r2SCAN shifted to the HSE06 gap gives Cu1 La1 S3 Sn1 (space group Pnma) an index of refraction for a-polarized light (589 nm) of 3.40, a refractive index nb at 589 nm of 3.71 and an index of refraction along c at a wavelength of 589 nm of 3.39.
r²SCAN predicts that Mg1 S1 Se1 Zn1 (space group R3m) (remark: signs depend on the cell's orientation) has a nonlinear optical coefficient d22 of 8.53 pm/V, a nonlinear optical coefficient d33 of -6.45 pm/V and a nonlinear optical coefficient d31 of 3.64 pm/V.
HSE06 gives Sn on Zn's site next to a vacancy of O in wurtzite ZnO (space group P63mc) a binding energy Eb for Sn_Zn (q = +2) + V_O (q = 0) ⇌ (Sn_Zn–V_O) (q = +2) (energy released on pairing) of 1.09 eV.
r²SCAN predicts that CaCu4Al2 (space group I4/mmm) has a real part of the dielectric function at 633 nm of -10 and an ε″(633 nm) of 14.
r²SCAN gives B6 Nb1 Zr2 (space group P6/mmm) an intraband plasma frequency of 6.62 eV, a root mean square (RMS) electron velocity on the Fermi surface of 8.94 ×10⁵ m/s, a λ × ρ0 of 10.3 ×10⁻¹⁶ Ω m², a lowest plasma frequency ωp of 6.53 eV, a maximum plasma frequency of 6.67 eV and a ρλ product along the best axis of 10.2 ×10⁻¹⁶ Ω m².
r2SCAN+U predicts that Br2 I4 Na1 U1 (space group C2) has a U 6d electron count per atom (filled states) of 2.6, a U 5f electron count per atom (filled states) of 2.8, an occupied U 5f band center relative to the valence band maximum of -1.01 eV, an I 5p electron count per atom (filled states) of 5.2, an occupied I 5p band center relative to the valence band maximum of -1.11 eV and a Br 4p electron count per atom (filled states) of 5.3.
r²SCAN gives lithium calcium orthosilicate (Li2CaSiO4) (space group I-42m) (remark: signs depend on the cell's orientation) a nonlinear optical coefficient d14 of -0.44 pm/V.
r²SCAN predicts that Cu1 Ni3 (space group Cmmm) has a real part of the dielectric function at 633 nm of -12 and an ε″(633 nm) of 17.
r²SCAN gives Ca3 Ni2 P4 Zn2 (space group P-3m1) an unscreened free-carrier plasma energy ħω_p of 3.33 eV, a smallest principal Drude plasma energy ħω_p of 0.23 eV, a lowest plasmon frequency of 15.67 eV, an opaque-surface solar absorptance α_sol of 62 %, a visible transmittance T_vis at a film thickness of 10 nm of 55 % and a hyperbolic spectral bandwidth Δ(ħω) of 0.29 eV.
r2SCAN+rVV10 predicts that Cs3 Se6 Sr2 U1 (space group C2/m) has an occupied Se 4p band center relative to the valence band maximum of -1.23 eV.
HSE06 gives aluminium antimonate (AlSbO4) (space group P2/c) a calculated direct gap Eg^dir of 4.18 eV.
r²SCAN predicts that Mg2Cu3Ge (space group R-3m) has a principal component of the electric field gradient at the magnesium site of -0.93 ×10²¹ V/m², an asymmetry parameter η of the Mg EFG tensor of 0.00, a Mg quadrupolar coupling constant CQ (absolute value) of 4.49 MHz, a highest zero-field quadrupole resonance frequency of the Mg nuclei of 1.35 MHz, a principal component of the electric field gradient at the copper site of -3.76 ×10²¹ V/m² and an asymmetry parameter η of the Cu EFG tensor of 0.67.
r2SCAN+rVV10 predicts that As7 Hf1 In24 Se24 (space group P1) (remark: the magnetic order is undecided) has a highest magnetic moment on any atom of 0.12 Bohr magnetons and a saturation magnetization of 0.01 T.
r2SCAN + SOC predicts that orthorhombic palladium diselenide (remark: The undoped crystal's own electrons and holes change the coefficient by 10 μV/K or more up to 10²⁰ per cm³ at 300 K, up to 10²⁰ at 600 K and up to 10²⁰ at 900 K, and the second set's often at heavier doping and lower temperature too. Those values, of which some even have their sign reversed, hang on the overlap, and on giving electrons and holes the same relaxation time. r2SCAN can close a real gap. HSE06 gives these bands a gap of 0.57 eV) has a ratio of a-axis electrical conductivity to relaxation time at 300 K without doping of 2.1 ×10¹⁸ per Ω m s, a ratio of a-axis electrical conductivity to relaxation time at 600 K without doping of 5.1 ×10¹⁸ per Ω m s, a ratio of a-axis electrical conductivity to relaxation time at 900 K without doping of 8.2 ×10¹⁸ per Ω m s, an intrinsic b-axis conductivity normalised by the relaxation time τ at 300 K of 2.8 ×10¹⁸ per Ω m s, an intrinsic b-axis conductivity normalised by the relaxation time τ at 600 K of 6.8 ×10¹⁸ per Ω m s and an intrinsic b-axis conductivity normalised by the relaxation time τ at 900 K of 11 ×10¹⁸ per Ω m s.
r²SCAN predicts that Pd2 Pt1 Rh1 (space group P4/mmm) has a bulk modulus (K) of 206 GPa.
r²SCAN predicts that the Al1 Ru4 Ta2 Ti1 (11-20) surface (space group R-3m) (8.7 Å film) has a surface energy γ of 2.63 J m-2.
r²SCAN predicts that Ba3 Mg1 Te4 (space group P2_1/m) has a density of 4.96 g/cm^3, an energy above the convex hull of competing phases of 15 meV per atom and an atomization energy per atom of 3.95 eV atom⁻¹.
the RPA on formation and cohesion (on r2SCAN's orbitals) predicts that ordered Zr0.5Ti1.5C (space group P-3m1) has a RPA cohesive energy of 6.29 eV atom⁻¹.
As measured, SnSe0.25S0.75 (alloy, orthorhombic, Pnma) has a smallest direct gap of 1.2 eV (film, UV-Vis transmission). HSE06 gives ordered SnSe0.25S0.75 (space group R3) a calculated direct gap Eg^dir of 1.34 eV.
PBEsol predicts that chlorine at the oxygen position (Cl_O) (site 1 of 2) in Ba2 Fe1 O6 Sr1 (space group I4/m) (1 in 24) has a unit-cell parameter a of 5.894 Å, a c of 8.611 Å, an average distance from the dopant site to its nearest neighbor of 2.332 Å and a relative variation of the volume per atom of 2.830 %.
r2SCAN+rVV10 predicts that Al2 Y1 Zn2 (space group Fmmm) has an average DOS within approximately ±0.4 eV of the Fermi level of 0.256 states/eV per atom.
PBEsol gives Cu1 O2 Zn1 (space group P3m1) a calculated band gap Eg of 0.00 eV.
r²SCAN predicts that Ho5Ni2Bi (space group I4/mcm) has an E_f of -0.52 eV atom⁻¹.
r²SCAN gives Cu3 O6 P1 (space group Cmc2_1) a P–O nearest-neighbor distance of 1.53 Å and a Cu–O nearest-neighbor distance of 1.81 Å.
r2SCAN+rVV10 with HSE06 band edges predicts that the trigonal lanthanum oxide (0001)/cadmium telluride (100) heterointerface has a VBM of La2O3 relative to CdTe of -2.18 eV and a CBM of La2O3 relative to CdTe of 1.81 eV.
LAK gives Br5 Cs2 Hf1 I1 (space group I4mm) (remark: doubtful) an electron band mass of 1.55 m_e.
GFN1-xTB (tight binding) gives Cd1 Pb3 Se3 Te1 (space group R3m) (remark: without LO-TO splitting) a highest phonon wavenumber at q = 0 (without LO–TO splitting) of 186 1/cm.
HSE06 + SOC predicts that ordered CdSe0.25S0.75 (space group R3m) has a thermoelectric power of the undoped crystal parallel to the a axis at 900 K of -535 μV/K and a c-axis Seebeck coefficient αc (undoped, T = 900 K) of -983 μV/K.
r²SCAN gives the (107) surface of Mn2Al (space group I4/mmm) a surface energy γ of 1.86 J m-2.
HSE06 gives Ag2 Cd1 Ge1 O4 (space group I-4) a calculated band gap Eg of 0.84 eV.
GFN1-xTB (tight binding) predicts that ordered Sn0.6Si0.4 (space group Imm2) has an average volume per atom of 27.9 Å3/atom.
r2SCAN+U predicts that O8 P2 Sr1 V1 (space group C2/m) has a conduction-band effective mass along a of 3.6 m_e and a me* along b of 7.3 m_e.